Computed values

| Formula | Symmetry | System | Method | Remark | Result | expt. |
|---|---|---|---|---|---|---|
| LaSr2Se3 | P-3m1 | - | r2SCAN+rVV10 | - | absorption of a small sphere in water (400 to 700 nm) 6.4 μm²/μm³; absorption of a small sphere in water (700 to 1350 nm) 19 μm²/μm³ | - |
| Ca3Au4Al4 | Immm | - | r2SCAN | - | bulk modulus 82 GPa | - |
| delafossite copper gallium oxide | - | -0.5% biaxial strain parallel to (10-10) | r2SCAN50 | - | theoretical smallest direct gap 7.760 eV | unstrained CuGaO2 (Pna21): band gap = 1.47 eV (powder, diffuse reflectance absorption edge) |
| Al2Ga2Sr2TeS7 | Cm | -1.2% uniaxial strain parallel to [100] | HSE06 | - | theoretical band gap 3.8 eV | - |
| Mg2Ge2PBi3 | C2 | - | r2SCAN | doubtful: differences from other cells or methods may come from unequal k-meshes, smearings or other settings | lowest optical phonon at the zone centre (negative if imaginary) 30.13 cm⁻¹ | - |
| Rh2ZrMg3 | Amm2 | - | r2SCAN | - | elastic constant (C11) 154 GPa; elastic constant (C12) 60.0 GPa; elastic constant (C13) 67.0 GPa; elastic constant (C22) 161 GPa; elastic constant (C23) 63.2 GPa; elastic constant (C33) 76.5 GPa | - |
| MgZr12C8O8 | R-3m | - | r2SCAN | - | magnetic moment 0.0 μB/atom | - |
| TaFeMn2O6 | R3 | - | HSE06 | - | theoretical least direct gap 2.84 eV; theoretical band gap with spin-orbit coupling 2.82 eV | - |
| Ir4NbY2Ge3 | P-4m2 | - | r2SCAN | - | theoretical band gap 0.0 eV | - |
| Mg6In5Sb | P2/m | - | r2SCAN | - | states at the Fermi level per eV per atom of its element (In 5s) 0.11; states at the Fermi level per eV per atom of its element (In 5p) 0.44; states at the Fermi level per eV per atom of its element (Sb 5s) 0.059; states at the Fermi level per eV per atom of its element (Sb 5p) 0.32 | - |
| PdRhB | Fdd2 | - | r2SCAN | - | states at the Fermi level per eV per atom of its element (Rh 4d) 0.58; states at the Fermi level per eV per atom of its element (Pd 4d) 0.42; states at the Fermi level per eV per atom of its element (B 2p) 0.097 | - |
| Tl3Ca2UTe6 | C2/m | - | r2SCAN+rVV10 | - | elastic constant (C44) 25.0 GPa; elastic constant (C55) 25.6 GPa; elastic constant (C66) 17.6 GPa; elastic constant (C15) -10.0 GPa; elastic constant (C25) 10.5 GPa; elastic constant (C35) 0.6 GPa | - |
| Cr2ZnF12 | P-1 | - | r2SCAN+U+rVV10 | - | mean field temperature 11 K; Curie Weiss temperature 11 K; magnon bandwidth 11 meV; spin wave stiffness 6.4 meV Å²; exchange stiffness 0.03 pJ/m | - |
| C2H10Li2N2O8S2 | C2/c | electrons | HSE06+SOC | - | Seebeck coefficient at 600 K (doping 1e+18 per cm³) -594 μV/K; Seebeck coefficient at 600 K (doping 1e+19 per cm³) -396 μV/K; Seebeck coefficient at 600 K (doping 1e+20 per cm³) -204 μV/K; Seebeck coefficient at 600 K (doping 1e+21 per cm³) -55 μV/K | - |
| SbNSe | P2_1/c | - | r2SCAN+rVV10 | - | quadrupole coupling size (N) 5.65 MHz; highest NQR line (N) 4.25 MHz; field gradient Vzz (Se) -32.2 ×10²¹ V/m²; field gradient's asymmetry (Se) 0.62 | - |
| Fe2BiSi2O9 | P1 | - | r2SCAN+U+rVV10 | - | electron effective mass 8.50 m_e | - |
| HfMg6O8 | Fm-3m | - | r2SCAN | - | elastic constant (C11) 233 GPa; elastic constant (C12) 90.3 GPa; elastic constant (C44) 125 GPa | - |
| CoLaCa2Ba | P4/mmm | - | r2SCAN | metallic, and in good metals electrons carry most of the heat | bulk over shear modulus 1.38; longitudinal sound speed 3.44 km/s; transverse sound speed 2.09 km/s; mean sound speed 2.31 km/s; Debye temperature 206 K; minimum lattice thermal conductivity 0.38 W/(m K) | - |
| half-Heusler SnAuY | F-43m | - | r2SCAN | - | energy above hull 0.0 meV/atom; cohesive energy 4.56 eV/atom; density 8.95 g/cm³; formation energy with spin-orbit coupling -0.989 eV/atom | - |
| Ag2VPO6 | C2/m | at 2 GPa | PBEsol | - | mean electronic relative permittivity 5.350; long-wavelength refractive index (mean over directions) 2.313 | - |
| Ta2Bi2O7 | Fd-3m | - | PBEsol | - | density of states within about 0.4 eV of the Fermi level 0.535 states/eV per atom | - |
| In4Ag2Y3 | C2/m | - | r2SCAN | - | theoretical band gap 0.0 eV | - |
| scheelite-type barium tungstate | I4_1/a | - | G0W0@r2SCAN, before the exciton | - | theoretical band gap by G0W0, before the exciton 7.34 eV | - |
| InAu2Y2 | P4/mbm | - | r2SCAN | - | unscreened plasma energy of free electrons 4.02 eV; least unscreened plasma energy over polarisations 3.05 eV; lowest plasmon 11.16 eV; plasmonic quality −ε1/ε2 at 633 nm 0.65; sunlight absorbed by an opaque piece 39 %; daylight through a 10 nm film 36 % | - |